Calculated properties

DFT-PBEsol predicts that MgCu5 in P6/mmm has an E_f of 0.00 eV per atom.
r2SCAN+rVV10 gives SrLa2Te4 in Cmcm a me* (DOS) of 0.78 mₑ, an effective conduction band density of states (300 K) of 1.7e+19 cm⁻³, a splitting between the lowest and second-lowest conduction bands of 0.00 eV, a hole eff. mass of 0.87 mₑ, a hole DOS effective mass of 1.3 mₑ and an effective density of states in the valence band at 300 K of 3.8e+19 cm⁻³.
DFT-r2SCAN gives the (101) face of LiLa2HO3 in Immm (terminated by half a plane of LiO over O) an outward displacement of the outermost Li atoms relative to the slab centre of 0.15 Å and an outward displacement of the outermost O atoms relative to the slab centre of -0.09 Å.
SG4 gives the (10-10) surface of PtCu4Ga in P-3m1 (14.4 Å film) a density of electronic states g(E) within roughly 0.2 eV on either side of the Fermi level of 0.317 states/eV per atom.
r2SCAN+SOC gives n-type conduction in AgHg2InS4 in Cm (remark: The undoped crystal's own electrons and holes change the coefficient by 10 μV/K or more up to 10¹⁸ per cm³ at 300 K, up to 10¹⁹ at 600 K and up to 10¹⁹ at 900 K, and the second set's often at heavier doping and lower temperature too. Those values hang on the gap, and on giving electrons and holes the same relaxation time. r2SCAN usually makes a gap too narrow. HSE06 gives these bands a gap of 0.68 eV) a Seebeck coefficient at 300 K and a carrier concentration of 1e+18 cm⁻³ of -120 μV K⁻¹ and a Seebeck coefficient at 300 K and a carrier concentration of 1e+19 cm⁻³ of -58 μV K⁻¹.
PBE0 predicts that a vacancy–Li defect pair (V_Be–Li_Be) in bromellite (beryllium oxide) (remark: Li_Be–v_Be can rearrange into a lower defect) has a binding energy (Li_Be^- + V_Be^+ ⇌ (Li_Be-V_Be)^0, > 0 is attractive) of 0.76 eV, a binding energy (Li_Be^- + V_Be^0 ⇌ (Li_Be-V_Be)^-, > 0 is attractive) of 0.39 eV, a binding energy (Li_Be^- + V_Be^- ⇌ (Li_Be-V_Be)^2-, > 0 is attractive) of -0.22 eV and a binding energy (Li_Be^- + V_Be^2- ⇌ (Li_Be-V_Be)^3-, > 0 is attractive) of -1.18 eV.
DFT-HSE06 gives a Mg–C defect pair (Mg_In–C_O) in bixbyite indium oxide in Ia-3 (remark: C_O–Mg_In(+5) may not be converged) a net magnetic moment of the defect with charge +5 of 0 μ_B.
r2SCAN+rVV10 gives Sr3CaS4 in Cmmm a one-dimensional r.m.s. amplitude of vibration of strontium atoms at 0 K of 0.041 Å, a one-dimensional r.m.s. amplitude of vibration of calcium atoms at 0 K of 0.052 Å and a one-dimensional r.m.s. amplitude of vibration of sulfur atoms at 0 K of 0.053 Å.
DFT-PBEsol predicts that TiNb2CN2 in I4/mmm has an incompressibility of 295 GPa.
rVV10 gives AuAlS2 in Pccm an electron effective mass m* of 0.36 mₑ.
r2SCAN+rVV10 gives AsOF in Cc an energy above the convex hull of 0.0 meV atom⁻¹, a cohesive energy (E_coh) of 4.01 eV per atom and a density of 3.84 g/cm³.
r2SCAN+rVV10 gives rhombohedral Ge4As2Te7(0001)/monoclinic tantalum oxynitride (100) a work of separation W_sep of 0.324 J/m2, a shortest distance across the interface of 2.97 Å and an interfacial dipole of -0.584 eV.
DFT-r2SCAN gives Mn3CoRu2As3 in Amm2 a 3d orbital population per Mn atom (occupied states) of 5.5, an occupied Mn 3d band centre relative to EF of -3.33 eV, a 3d orbital population per Co atom (occupied states) of 8.0, an occupied Co 3d band centre relative to EF of -1.93 eV, a 4d orbital population per Ru atom (occupied states) of 7.5 and an occupied Ru 4d band centre relative to EF of -2.76 eV.
DFT-r2SCAN gives H-type La2Si2O7 in P-1 a constant-volume specific heat (Cv, 298 K) of 0.430 kJ/(kg K).
DFT-r2SCAN gives MnRh4Zn5 in C2/m a resistivity × MFP, worst axis of 25.2 ×10⁻¹⁶ Ω m².
AM05 gives ilmenite-type magnesium metagermanate (under uniaxial strain of -3% in the [0001] direction) an atomic volume of 9.6 Å3/atom. When unstrained MgGeO3 (R-3) is measured, the volume is 9.67 Å³/atom (diffraction).
PET-MAD-S 1.6 (machine-learned potential) predicts that Cu2ZnGeTe4 in I-42m (+1.5% uniaxial strain along [100]) has a lowest optical phonon frequency at Γ (imaginary shown as negative) of 59.21 cm-1.
DD-RSH-CAM predicts that the H interstitial (H_i) in ErCuS2 in Pnma (remark: 4f levels left out) has a (+/-) CTL above the VBM of 1.97 eV and a (+/-) CTL below the CBM of 1.08 eV.
DFT-r2SCAN predicts that VNbAs2P2 in Cm has a mean V-site bond distance (CN = 11) of 2.726 Å.
DFT-r2SCAN gives CsSn in I41/acd a me* (DOS) of 0.43 mₑ, an effective conduction band density of states (300 K) of 7e+18 cm⁻³, a splitting between the lowest and second-lowest conduction bands of 0.00 eV, a hole eff. mass of 1.0 mₑ, a hole DOS effective mass of 0.90 mₑ and an effective density of states in the valence band at 300 K of 2.1e+19 cm⁻³.
PET-OMAD-S (machine-learned potential) gives HfCu in Pmma (remark: doubtful) an atomic volume of 16.4 Å3/atom.
DFT-PBEsol gives TaIrNiZn in I-4m2 an incompressibility of 242 GPa.
r2SCAN+U+rVV10 gives Tl2TiCl5 in Pmmm a me* (DOS) of 8.2 mₑ, an effective conduction band density of states (300 K) of 5.8e+20 cm⁻³, a gap to the next-higher conduction band in the same spin channel of 0.12 eV, a hole eff. mass of 10 mₑ, a hole DOS effective mass of 7.6 mₑ and an effective density of states in the valence band at 300 K of 5.2e+20 cm⁻³.
r2SCAN+rVV10 gives the gallium(010)/lithium tantalate (11−20) interface an interface spacing of 1.62 Å.
DFT-r2SCAN gives huntite (CaMg3(CO3)4) a C11 of 231 GPa, a C12 of 99.0 GPa, a C13 of 60.4 GPa, a C33 of 136 GPa, a C44 of 38.3 GPa and a C14 of 23.3 GPa.
DFT-r2SCAN predicts that Sn2OF2 in P42/nmc has an energy above the convex hull of 86 meV atom⁻¹, a cohesive energy (E_coh) of 4.15 eV per atom, a density of 5.61 g/cm³ and a formation energy E_f calculated with spin–orbit coupling (SOC) of -1.909 eV per atom. Measurements on Sn2OF2 (C2/m) find a density of 5.11 g/cm³ (single crystal, measured density).
DFT-r2SCAN predicts that the (001) surface of Ba2SrRhO6 in C2/m (ending in half a plane of Sr over O) has a specific surface energy of 0.98 J/m2.
DFT-r2SCAN gives Zn2TeS in Cm (at T = 300 K) a phononic part of the thermal conductivity of 11 W/(m K), an isotopically pure κph of 11 W/(m K), a polycrystalline lattice thermal conductivity (100 nm grain size) of 4.6 W/(m K), a lattice thermal diffusivity αL of 6.6 mm²/s, a volumetric specific heat at constant volume of 1.64 MJ/(m³ K) and a heat-capacity-weighted relative anharmonic linewidth (% of phonon frequency) of 1.7.
DFT-PBEsol gives SmInTeSe in R3m (m/n superlattice, m = 1, n = 1) a density of 6.534 g/cm³, an avg. NN distance rNN of 3.047 Å, an a-axis lattice constant of 4.315 Å, a c-axis lattice parameter of 22.30 Å, an average distance d_avg from Te to the 6 nearest atoms of 3.173 Å and an average distance d_avg from Se to the 6 nearest atoms of 3.052 Å.
DFT-r2SCAN gives Zr2Au6In in C2/m a bare Drude plasma energy of 3.61 eV, a minimum unscreened plasma energy over polarizations of 3.20 eV, a lowest plasmon energy of 11.71 eV, a total solar absorptance of an opaque surface of 44 %, a visible light transmission (VLT) through a 10 nm film of 20 % and a width of the hyperbolic region of 0.00 eV.
DFT-r2SCAN gives W4MnSi2 in P21 (remark: the magnetic order is undecided) a largest site-resolved magnetic moment of 2.82 μ_B, a saturation magnetic polarisation Js of 0.10 T, a spin polarization ratio at the Fermi energy (absolute value) of 2 % and an energy change from FM to the most stable non-FM ordering of -9 meV per magnetic atom.
r2SCAN+D3(BJ) gives monoclinic lanthanum dititanate an E_f of -3.68 eV per atom.